Computed values

formula, symmetry, system, functional, remark, result, experiment
PtSbP, No. 14, -, r²SCAN, -, mean Pt Bader volume 20.4 Å^3; mean Sb Bader volume 21.5 Å^3; mean P Bader volume 17.4 Å^3, -
FeKSe2, No. 15, +0.75% biaxial strain in the (001) plane, AM05, -, net magnetization 0.00 Bohr magnetons per atom, -
AlB2-type ScB2, P6/mmm, (10-11) surface, r²SCAN, -, workfunction 3.74 eV, "ScB2 (P6/mmm): work function 2.9 eV (Richardson constant 4.6, thermionic emission)"
C6H6CuN5, Pmmn, "(010) surface, ending in 2 H (out of NH2) over C, H, C, N (out of NH2), CuC2N3, NH2, C, C, H, H, C, C and NH2", r2SCAN+rVV10, -, outward relaxation of surface H atoms relative to the slab center -0.22 angstrom, -
Zn2MgO3, No. 115, -, evGW0@PBEsol, -, calculated smallest valence-to-conduction band gap at the same k-point 3.241 eV, "Zn2MgO3 (alloy, P63mc): band gap 3.99 eV (film, optical transmission)"
V4AlTe8, No. 216, -, r2SCAN+rVV10, -, E_above_hull 19 meV per atom; atomization energy per atom 3.89 eV per atom; crystal density 6.08 g/cm³; E_form (SOC) -0.537 eV per atom, -
ZnRhHf4, No. 123, +3% biaxial strain in the (001) plane, r²SCAN, -, lowest Γ-point phonon frequency excluding acoustic modes (imaginary reported as negative) 56.53 1/cm, -
amorphous La2Hf2O7, -, interstitial H, HSE, this method missed its lab check; a learned potential made the glass, "standard deviation of the site distribution of vertical levels for the -1 to 0 transition, referenced to the valence band top 0.17 eV", -
C16H24CoN2O14S2, P-1, -, r2SCAN+rVV10, -, valence-band separation E_v1 − E_v2 within the VBM spin channel 0.10 eV; depth of the opposite-spin valence-band top below the VBM 0.59 eV, -
AgBaTeF, No. 129, "hydrogen interstitial (H_i), in the growth that favours it most", r2SCAN+rVV10 with HSE06 band edges, -, defect formation energy of the +1 charge state for E_F at the valence band edge 1.31 eV; defect formation energy of the -1 charge state for E_F at the valence band edge 3.54 eV, -
HgK2O2, No. 139, -, r2SCAN shifted to the HSE06 gap, -, "refractive index at 589 nm (E ⊥ c) 1.71; n (E ∥ c, λ = 589 nm) 2.12", -
C8H22I4N2Pb, No. 14, -, r2SCAN+rVV10, -, 2p-projected electron count per N site in the occupied bands 3.8; centre of gravity of the occupied N 2p states with respect to the top of the valence band -8.63 eV; 1s-projected electron count per H site in the occupied bands 0.7; centre of gravity of the occupied H 1s states with respect to the top of the valence band -5.93 eV; 6s-projected electron count per Pb site in the occupied bands 2.0; centre of gravity of the occupied Pb 6s states with respect to the top of the valence band -6.91 eV, -
PtRh2Y4, No. 166, -, r²SCAN, -, Drude plasma frequency 4.00 eV; root-mean-square Fermi velocity 5.55 ×10⁵ m/s; figure of merit ρ_0λ 17.5 ×10⁻¹⁶ Ω m²; smallest intraband plasma frequency 3.85 eV; maximum Drude plasma frequency 4.07 eV; ρλ product along the best axis 17.1 ×10⁻¹⁶ Ω m², -
Ni2VS6, No. 12, -, rVV10, without LO-TO splitting, maximum zone-center phonon frequency (no LO-TO splitting) 333 1/cm, -
In3AsSe3, No. 8, -, r2SCAN+rVV10 shifted to the HSE06 gap, -, calculated absorption onset relative to the band gap 0.24 eV; direct absorption onset at α = 10 μm⁻¹ 2.66 eV; α_direct at λ = 589 nm 5.5 per μm; η_max of an ideal 0.5 μm thick solar cell (direct transitions only) 23.2 %, -
PaLi4S5, No. 87, -, r²SCAN, -, V/N 18.7 A^3/atom, -